r²SCAN+rVV10 gives Ba<sub>2</sub>Cd<sub>2</sub>O<sub>2</sub>TeSe (space group P3m1, trigonal) (at 300 K) a lattice component of thermal conductivity (κ<sub>l</sub>) of 2.7 W/m-K, a phonon thermal conductivity of the isotopically pure crystal of 2.8 W/m-K, a lattice thermal conductivity at a grain size of 100 nm of 1.9 W/m-K, a lattice thermal diffusivity α<sub>L</sub> of 1.9 mm²/s, a ρc_v of 1.47 MJ/(m³ K) and a mode-heat-capacity-weighted average anharmonic linewidth as a percentage of frequency of 1.8.
r²SCAN+rVV10 gives Rb<sub>2</sub>AgSb (space group Cmcm, orthorhombic) (at 300 K) a lattice component of thermal conductivity (κ<sub>l</sub>) of 0.78 W/m-K, a phonon thermal conductivity of the isotopically pure crystal of 0.78 W/m-K, a lattice thermal conductivity at a grain size of 100 nm of 0.64 W/m-K, a lattice thermal diffusivity α<sub>L</sub> of 0.70 mm²/s, a ρc_v of 1.11 MJ/(m³ K) and a mode-heat-capacity-weighted average anharmonic linewidth as a percentage of frequency of 6.2.
r²SCAN+U predicts that Mn3(BO3)2 (space group Pnnm) (at 600 K) has a lattice thermal conductivity along the a axis of 2.5 W/m-K, a LTC along the b-axis of 2.5 W/m-K and a lattice thermal conductivity κ<sub>l</sub> in the c direction of 2.2 W/m-K.
r²SCAN+rVV10 gives GeSeS (space group Pmm2, orthorhombic) (at 600 K) a lattice component of thermal conductivity (κ<sub>l</sub>) of 7.8 W/m-K, a phonon thermal conductivity of the isotopically pure crystal of 8.0 W/m-K, a lattice thermal conductivity at a grain size of 100 nm of 6.1 W/m-K, a lattice thermal diffusivity α<sub>L</sub> of 4.7 mm²/s, a ρc_v of 1.67 MJ/(m³ K) and a mode-heat-capacity-weighted average anharmonic linewidth as a percentage of frequency of 2.2.
r2SCAN predicts that nalipoite (NaLi<sub>2</sub>PO<sub>4</sub>) (at 300 K) has a lattice component of thermal conductivity (κ<sub>l</sub>) of 4.7 W/m-K, a phonon thermal conductivity of the isotopically pure crystal of 4.7 W/m-K, a lattice thermal conductivity at a grain size of 100 nm of 3.6 W/m-K, a lattice thermal diffusivity α<sub>L</sub> of 1.7 mm²/s, a ρc_v of 2.68 MJ/(m³ K) and a mode-heat-capacity-weighted average anharmonic linewidth as a percentage of frequency of 2.5.
r²SCAN+rVV10 predicts that MgGa<sub>2</sub>TeSe<sub>3</sub> (space group P1, triclinic) (at 300 K) has a lattice component of thermal conductivity (κ<sub>l</sub>) of 6.1 W/m-K, a phonon thermal conductivity of the isotopically pure crystal of 6.2 W/m-K, a lattice thermal conductivity at a grain size of 100 nm of 3.2 W/m-K, a lattice thermal diffusivity α<sub>L</sub> of 4.2 mm²/s, a ρc_v of 1.45 MJ/(m³ K) and a mode-heat-capacity-weighted average anharmonic linewidth as a percentage of frequency of 0.86.
r2SCAN predicts that Ca<sub>4</sub>SnS<sub>5</sub> (space group I4, tetragonal) (at 600 K) has a lattice component of thermal conductivity (κ<sub>l</sub>) of 2.4 W/m-K, a phonon thermal conductivity of the isotopically pure crystal of 2.4 W/m-K, a lattice thermal conductivity at a grain size of 100 nm of 1.9 W/m-K, a lattice thermal diffusivity α<sub>L</sub> of 1.4 mm²/s, a ρc_v of 1.73 MJ/(m³ K) and a mode-heat-capacity-weighted average anharmonic linewidth as a percentage of frequency of 4.9.
r²SCAN+rVV10 predicts that SnVS3 (space group Pnma) (at 300 K) (remark: metallic, and in good metals electrons carry most of the heat; the lattice part leaves out scattering by electrons, so may be too high) has a lattice component of thermal conductivity (κ<sub>l</sub>) of 1.1 W/m-K, a phonon thermal conductivity of the isotopically pure crystal of 1.1 W/m-K, a lattice thermal conductivity at a grain size of 100 nm of 0.93 W/m-K, a lattice thermal diffusivity α<sub>L</sub> of 0.60 mm²/s, a ρc_v of 1.89 MJ/(m³ K) and a mode-heat-capacity-weighted average anharmonic linewidth as a percentage of frequency of 4.5.
r2SCAN gives ordered Cs<sub>0.5</sub>Rb<sub>1.5</sub>MgPb (space group Pm, monoclinic) (at 300 K) a lattice component of thermal conductivity (κ<sub>l</sub>) of 0.48 W/m-K, a phonon thermal conductivity of the isotopically pure crystal of 0.50 W/m-K, a lattice thermal conductivity at a grain size of 100 nm of 0.42 W/m-K, a lattice thermal diffusivity α<sub>L</sub> of 0.54 mm²/s, a ρc_v of 0.89 MJ/(m³ K) and a mode-heat-capacity-weighted average anharmonic linewidth as a percentage of frequency of 3.8.
r²SCAN+rVV10 predicts that AuSbTe (space group C2/c, monoclinic) (at 600 K) has a lattice thermal conductivity along the a axis of 1.3 W/m-K, a LTC along the b-axis of 0.62 W/m-K and a lattice thermal conductivity κ<sub>l</sub> in the c direction of 1.4 W/m-K.
r²SCAN+rVV10 predicts that rhombohedral indium monoselenide (at 600 K) has a lattice thermal conductivity along the a axis of 4.9 W/m-K, a LTC along the b-axis of 4.9 W/m-K and a lattice thermal conductivity κ<sub>l</sub> in the c direction of 0.75 W/m-K.
r2SCAN predicts that AgSnTeO<sub>6</sub> (space group C2/c, monoclinic) (at 300 K) has a lattice thermal conductivity along the a axis of 9.6 W/m-K, a LTC along the b-axis of 8.2 W/m-K and a lattice thermal conductivity κ<sub>l</sub> in the c direction of 3.8 W/m-K.
r²SCAN+rVV10 predicts that ScHBrCl (space group P6<sub>3</sub>mc, hexagonal) (at 600 K) has a lattice thermal conductivity along the a axis of 6.5 W/m-K, a LTC along the b-axis of 6.5 W/m-K and a lattice thermal conductivity κ<sub>l</sub> in the c direction of 0.69 W/m-K.
r²SCAN+U predicts that NiPtO<sub>3</sub> (space group R-3, rhombohedral) (at 300 K) has a lattice thermal conductivity along the a axis of 30 W/m-K, a LTC along the b-axis of 30 W/m-K and a lattice thermal conductivity κ<sub>l</sub> in the c direction of 19 W/m-K.
r²SCAN+U predicts that AlVAsO<sub>6</sub> (space group P4<sub>2</sub>nm, tetragonal) (at 600 K) has a lattice component of thermal conductivity (κ<sub>l</sub>) of 10 W/m-K, a phonon thermal conductivity of the isotopically pure crystal of 10 W/m-K, a lattice thermal conductivity at a grain size of 100 nm of 7.5 W/m-K, a lattice thermal diffusivity α<sub>L</sub> of 2.5 mm²/s, a ρc_v of 4.01 MJ/(m³ K) and a mode-heat-capacity-weighted average anharmonic linewidth as a percentage of frequency of 2.4.
r²SCAN+rVV10 predicts that ordered Cs<sub>0.5</sub>K<sub>0.5</sub>YbP (space group P4mm, tetragonal) (at 300 K) has a lattice component of thermal conductivity (κ<sub>l</sub>) of 0.94 W/m-K, a phonon thermal conductivity of the isotopically pure crystal of 0.94 W/m-K, a lattice thermal conductivity at a grain size of 100 nm of 0.75 W/m-K, a lattice thermal diffusivity α<sub>L</sub> of 0.75 mm²/s, a ρc_v of 1.25 MJ/(m³ K) and a mode-heat-capacity-weighted average anharmonic linewidth as a percentage of frequency of 3.2.
r2SCAN predicts that BaCu<sub>2</sub>V<sub>2</sub>O<sub>8</sub> (space group I-42d, tetragonal) (at 600 K) has a lattice component of thermal conductivity (κ<sub>l</sub>) of 1.3 W/m-K, a phonon thermal conductivity of the isotopically pure crystal of 1.3 W/m-K, a lattice thermal conductivity at a grain size of 100 nm of 1.2 W/m-K, a lattice thermal diffusivity α<sub>L</sub> of 0.43 mm²/s, a ρc_v of 2.97 MJ/(m³ K) and a mode-heat-capacity-weighted average anharmonic linewidth as a percentage of frequency of 5.4.
r²SCAN+U predicts that CaCr<sub>2</sub>O<sub>4</sub> (calcium chromite) (space group Pmmn, orthorhombic) (at 600 K) has a lattice thermal conductivity along the a axis of 11 W/m-K, a LTC along the b-axis of 5.1 W/m-K and a lattice thermal conductivity κ<sub>l</sub> in the c direction of 10 W/m-K.
Measurements on AlNbO4 (C2/m) find a thermal conductivity of 2 W/(m K) (polycrystal, 90.6% dense, 298 K, laser flash with DSC heat capacity). r2SCAN gives monoclinic aluminum niobate (at 300 K) a lattice thermal conductivity along the a axis of 15 W/m-K, a LTC along the b-axis of 21 W/m-K and a lattice thermal conductivity κ<sub>l</sub> in the c direction of 15 W/m-K.
In the lab, Li3Sb (Fm-3m) shows a thermal conductivity of 2 W/(m K) (polycrystal, 98% dense, 300 K, less the electrons' part, laser flash with Dulong-Petit heat capacity). r2SCAN gives alpha-lithium antimonide (at 300 K) a lattice component of thermal conductivity (κ<sub>l</sub>) of 2.9 W/m-K, a phonon thermal conductivity of the isotopically pure crystal of 2.9 W/m-K, a lattice thermal conductivity at a grain size of 100 nm of 2.2 W/m-K, a lattice thermal diffusivity α<sub>L</sub> of 1.5 mm²/s, a ρc_v of 1.85 MJ/(m³ K) and a mode-heat-capacity-weighted average anharmonic linewidth as a percentage of frequency of 6.7.
r2SCAN predicts that Sc<sub>2</sub>P<sub>3</sub>N<sub>7</sub> (space group P-42<sub>1</sub>m, tetragonal) (at 300 K) has a lattice thermal conductivity along the a axis of 8.3 W/m-K, a LTC along the b-axis of 8.3 W/m-K and a lattice thermal conductivity κ<sub>l</sub> in the c direction of 9.6 W/m-K.
r2SCAN gives La<sub>2</sub>Pd<sub>2</sub>O<sub>7</sub> (space group Fd-3m, cubic) (at 300 K) a lattice component of thermal conductivity (κ<sub>l</sub>) of 8.5 W/m-K, a phonon thermal conductivity of the isotopically pure crystal of 8.6 W/m-K, a lattice thermal conductivity at a grain size of 100 nm of 5.1 W/m-K, a lattice thermal diffusivity α<sub>L</sub> of 3.4 mm²/s, a ρc_v of 2.48 MJ/(m³ K) and a mode-heat-capacity-weighted average anharmonic linewidth as a percentage of frequency of 1.6.
When MnPSe3 (R-3) is measured, the thermal conductivity is 7 W/(m K) (single crystal, in the basal plane, 295 K, steady-state heater and two thermocouples). r²SCAN+rVV10 gives MnPSe<sub>3</sub> (manganese phosphorus triselenide) (space group C2/m, monoclinic) (at 300 K) a lattice thermal conductivity along the a axis of 4.8 W/m-K, a LTC along the b-axis of 4.5 W/m-K and a lattice thermal conductivity κ<sub>l</sub> in the c direction of 1.6 W/m-K.
r²SCAN+U gives MgFeGaO4 (space group Imma) (at 600 K) a lattice thermal conductivity along the a axis of 9.3 W/m-K, a LTC along the b-axis of 9.2 W/m-K and a lattice thermal conductivity κ<sub>l</sub> in the c direction of 9.6 W/m-K.
r2SCAN gives Ca2SiS4 (space group Pnma) (at 600 K) a lattice thermal conductivity along the a axis of 1.4 W/m-K, a LTC along the b-axis of 1.9 W/m-K and a lattice thermal conductivity κ<sub>l</sub> in the c direction of 2.7 W/m-K.
r2SCAN predicts that Mn<sub>2</sub>AlCr<sub>3</sub>S<sub>8</sub> (space group R-3m, rhombohedral) (at 300 K) has a lattice component of thermal conductivity (κ<sub>l</sub>) of 16 W/m-K, a phonon thermal conductivity of the isotopically pure crystal of 17 W/m-K, a lattice thermal conductivity at a grain size of 100 nm of 7.4 W/m-K, a lattice thermal diffusivity α<sub>L</sub> of 8.3 mm²/s, a ρc_v of 1.97 MJ/(m³ K) and a mode-heat-capacity-weighted average anharmonic linewidth as a percentage of frequency of 0.66.
r2SCAN gives ordered In<sub>1.5</sub>Ga<sub>0.5</sub>O<sub>3</sub> (space group R-3, rhombohedral) (at 300 K) a lattice thermal conductivity along the a axis of 12 W/m-K, a LTC along the b-axis of 12 W/m-K and a lattice thermal conductivity κ<sub>l</sub> in the c direction of 10 W/m-K.
r²SCAN+U gives Ti<sub>3</sub>V<sub>2</sub>O<sub>9</sub> (space group C2/c, monoclinic) (at 300 K) a lattice component of thermal conductivity (κ<sub>l</sub>) of 6.5 W/m-K, a phonon thermal conductivity of the isotopically pure crystal of 6.5 W/m-K, a lattice thermal conductivity at a grain size of 100 nm of 4.6 W/m-K, a lattice thermal diffusivity α<sub>L</sub> of 2.2 mm²/s, a ρc_v of 2.98 MJ/(m³ K) and a mode-heat-capacity-weighted average anharmonic linewidth as a percentage of frequency of 2.4.
r2SCAN predicts that CaCuGeO4·H2O (space group P21/c) (at 300 K) has a lattice component of thermal conductivity (κ<sub>l</sub>) of 5.1 W/m-K, a phonon thermal conductivity of the isotopically pure crystal of 5.2 W/m-K, a lattice thermal conductivity at a grain size of 100 nm of 3.6 W/m-K, a lattice thermal diffusivity α<sub>L</sub> of 2.1 mm²/s, a ρc_v of 2.42 MJ/(m³ K) and a mode-heat-capacity-weighted average anharmonic linewidth as a percentage of frequency of 2.0.
r2SCAN gives CuAlSnS<sub>4</sub> (space group Imma, orthorhombic) (at 600 K) a lattice component of thermal conductivity (κ<sub>l</sub>) of 3.0 W/m-K, a phonon thermal conductivity of the isotopically pure crystal of 3.0 W/m-K, a lattice thermal conductivity at a grain size of 100 nm of 2.0 W/m-K, a lattice thermal diffusivity α<sub>L</sub> of 1.4 mm²/s, a ρc_v of 2.12 MJ/(m³ K) and a mode-heat-capacity-weighted average anharmonic linewidth as a percentage of frequency of 5.4.
r2SCAN gives Ce<sub>3</sub>MgAlS<sub>7</sub> (space group P6<sub>3</sub>, hexagonal) (at 600 K) a lattice component of thermal conductivity (κ<sub>l</sub>) of 1.1 W/m-K, a phonon thermal conductivity of the isotopically pure crystal of 1.1 W/m-K, a lattice thermal conductivity at a grain size of 100 nm of 0.90 W/m-K, a lattice thermal diffusivity α<sub>L</sub> of 0.60 mm²/s, a ρc_v of 1.78 MJ/(m³ K) and a mode-heat-capacity-weighted average anharmonic linewidth as a percentage of frequency of 4.7.
r2SCAN predicts that trigonal magnesium arsenide (at 300 K) has a lattice thermal conductivity along the a axis of 1.9 W/m-K, a LTC along the b-axis of 1.9 W/m-K and a lattice thermal conductivity κ<sub>l</sub> in the c direction of 2.1 W/m-K.